Simulation summary

When rock-salt calcium telluride is calculated with DFT-LDA, the volume per atom is 29.9 Å3/atom. In experiments on CaTe (Fm-3m), the volume is 31.93 Å³/atom (diffraction).
When Li2MgBi [#225] is calculated with r2SCAN meta-GGA, the volume per atom is 20.8 Å3/atom.
We ran PET-OMat-S (machine-learned potential) on Ga2NP [#26] and found that its volume per atom is 15.9 Å3/atom.
When rhodium (Rh) (at p = 15 GPa) is calculated with PET-OMAD-S (machine-learned potential), the volume per atom is 12.9 Å3/atom. When Rh (Fm-3m) at ambient pressure is measured, the volume is 13.75 Å³/atom (diffraction).